DFT results

- Rb3PrTb2Se6 [C2/m, no. 12]: r2SCAN+rVV10 formation energy per atom -2.03 eV/atom
- SnV2O6 [C2/c, no. 15]: PET-OMAD-S (machine-learned potential) compression modulus 104 GPa
- indium monoantimonide [I41/amd, no. 141]: HSE06 (remark: doubtful: it relaxed to a cell whose proportions differ from the given one's by over 8%) volume per atom 26.8 Å³ per atom; vs expt.: InSb (F-43m): volume = 33.85 Å³/atom (diffraction)
- Sr4BiAsO [I4mm, no. 107]: r2SCAN+rVV10 mass density 5.23 g cm⁻³, E_compound − E_competing phases -1 meV per atom, cohesive energy per atom 4.12 eV/atom
- P4ON6 [Pc]: r2SCAN hole effective mass along c 3.3 m₀, b-axis hole mass m_h,b 3.6 m₀
- NiPd2S2 [Ibam, no. 72]: r2SCAN ρλ product along the least favorable axis 16.6 ×10⁻¹⁶ Ω m²
- Ca(NH2)2 [P21/c], electrons: HSE06 + SOC Seebeck coefficient at 300 K and a carrier concentration of 1e+18 cm⁻³ -396 μV/K, Seebeck coefficient at 300 K and a carrier concentration of 1e+19 cm⁻³ -206 μV/K, Seebeck coefficient at 300 K and a carrier concentration of 1e+20 cm⁻³ -66 μV/K
- ordered Cd0.25Zn0.75Te [P-4m2, no. 115], (001) plane strained biaxially by -1.6%: r2SCAN lowest ω_opt(Γ) (< 0 if imaginary) 36.73 cm^-1, average electronic part of the relative permittivity 7.800, n_avg (long-wavelength limit, mean over directions) 2.793
- calcium diiodide [P-3m1, no. 164]: r2SCAN shifted to the HSE06 gap + SOC long-wavelength index of refraction 1.94, ε_∞ 3.76, RI at 589 nm 2.00, Δn(λ → ∞) 0.020, 589 nm birefringence 0.024, Abbe value 23; vs expt.: refractive index = 1.8 (at 410 nm)
- In3TiCl6 [P21/c]: r2SCAN+U+rVV10 5s orbital population per In atom (occupied states) 1.8, indium 5s band centre (filled states only, valence band top at zero) -2.74 eV, 5p orbital population per In atom (occupied states) 0.9, 3d orbital population per Ti atom (occupied states) 2.4, titanium 3d band centre (filled states only, valence band top at zero) -2.77 eV, 3p orbital population per Cl atom (occupied states) 5.4
- selenium monosulfide [C2, no. 5], positive charge carriers (holes): HSE06 + SOC Seebeck coefficient at 900 K and a carrier concentration of 1e+18 cm⁻³ 721 μV/K, Seebeck coefficient at 900 K and a carrier concentration of 1e+19 cm⁻³ 523 μV/K, Seebeck coefficient at 900 K and a carrier concentration of 1e+20 cm⁻³ 327 μV/K, Seebeck coefficient at 900 K and a carrier concentration of 1e+21 cm⁻³ 155 μV/K
- CsSbF4 [C2], (100) surface, 7.5 Å film: HSE06 surface energy 0.09 J m-2
- InTiTaO6 [P-31c, no. 163]: r2SCAN in-plane (ab) hole effective mass 4.9 m₀, hole effective mass along c 0.94 m₀
- RbMoO(PO4)Cl [P4/nmm, no. 129]: r2SCAN+U maximum on-site magnetic moment 0.42 μ_B, μ_0M_s 0.00 T, E(lowest non-FM order) − E(FM) -2 meV per magnetic atom; vs expt.: ordered moment = 0.53 μB (for Mo, 1.5 K, neutron powder diffraction)
- CsRbH2Te2 [P21/m], 2 + 2 superlattice: HSE06 average distance from Cs to its 3 nearest neighbors 3.419 Å, average distance from Rb to its 3 nearest neighbors 3.385 Å
- C14H12N2O10Pd [P-1]: r2SCAN+rVV10 energy above the convex hull 185 meV per atom, cohesive energy per atom 5.13 eV/atom, mass density 2.08 g cm⁻³
- Rb3AuSi4 [Pmmn]: r2SCAN ⟨q_Bader⟩(Rb) 0.77 e, ⟨q_Bader⟩(Au) -1.02 e, ⟨q_Bader⟩(Si) -0.32 e
- zirconium(IV) oxide [P42/nmc, no. 137], hydrogen in an interstitial position, at the chemical potential limit most favorable to the defect: r2SCAN with HSE06 band edges formation energy E_f of the defect with charge +1 for a Fermi level at the top of the valence band -1.63 eV, formation energy E_f of the defect with charge -1 for a Fermi level at the top of the valence band 6.37 eV
- epsilon-silver vanadium oxide [C2/m, no. 12]: r2SCAN ΔE(VB1–VB2) 0.10 eV
- a-AlYO3 on a 4H-SiC substrate: r2SCAN (remark: a learned potential made the glass) dielectric layer mass density 4.063 g cm⁻³, high-frequency dielectric constant of the insulator 3.221
- Li5V(PO4)2F2 [P21/c]: r2SCAN+U C11 128 GPa, C12 61.4 GPa, C13 65.6 GPa, C22 162 GPa, C23 39.1 GPa, C33 135 GPa
- clinopyroxene LiCrGe2O6 [P21/c, no. 14]: vdW-DF3-opt2 compression modulus 107 GPa
- NaTlCaCl4 [Imma, no. 74]: r2SCAN shifted to the HSE06 gap + SOC long-wavelength index of refraction 1.75, ε_∞ 3.07, RI at 589 nm 1.79, Δn(λ → ∞) 0.018, 589 nm birefringence 0.022, Abbe value 27
- Ba2TaNb4O9 [P4/mmm, no. 123]: r2SCAN ⟨q_Bader⟩(Ba) 1.59 e, ⟨q_Bader⟩(Ta) 2.81 e, ⟨q_Bader⟩(Nb) 1.51 e, ⟨q_Bader⟩(O) -1.34 e
- K2Li2TiS4 [C222, no. 21]: SCAN+rVV10 hole conductivity effective mass (directional harmonic mean) 1.050 m₀
- Ba2Rh5Sn4 [Fmmm, no. 69]: r2SCAN ε_2^inter(3 eV) 8.4, ε_2^inter(5 eV) 6.1
- V5MnFe4 [P4/mmm, no. 123]: PBEsol length of lattice vector a 2.838 Å, lattice constant c 14.18 Å, mass density 7.750 g cm⁻³, mean NN distance 2.454 Å, shortest Fe–X distance (X in the first shell) 2.452 Å, largest Fe–ligand distance in the first coordination shell 2.463 Å
- Ba4BiP2 [I-42d, no. 122]: r2SCAN+rVV10 Ba 5d projected DOS at the Fermi level (states/eV per Ba atom) 0.31, Bi 6s projected DOS at the Fermi level (states/eV per Bi atom) 0.008, Bi 6p projected DOS at the Fermi level (states/eV per Bi atom) 2.25, P 3p projected DOS at the Fermi level (states/eV per P atom) 1.41
- Ta2CSe2 [R-3m, no. 166]: rVV10 lowest ω_opt(Γ) (< 0 if imaginary) 96.19 cm^-1
- Ag4S2F [Cmcm, no. 63]: r2SCAN 4d orbital population per Ag atom (occupied states) 9.8, band center ε_4d − E_F of occupied Ag states -3.58 eV, 3p orbital population per S atom (occupied states) 4.8, band center ε_3p − E_F of occupied S states -3.38 eV, 2p orbital population per F atom (occupied states) 5.7, band center ε_2p − E_F of occupied F states -4.07 eV
- Ni8ZnSn2 [Immm, no. 71]: r2SCAN formation energy per atom -0.07 eV/atom
- Sc9Ga3O2 [P-3m1, no. 164]: r2SCAN shear modulus G 58.6 GPa, tensile modulus 146 GPa, transverse contraction ratio 0.24, mass density 4.31 g cm⁻³, bulk modulus of elasticity 94.1 GPa, universal anisotropy 0.18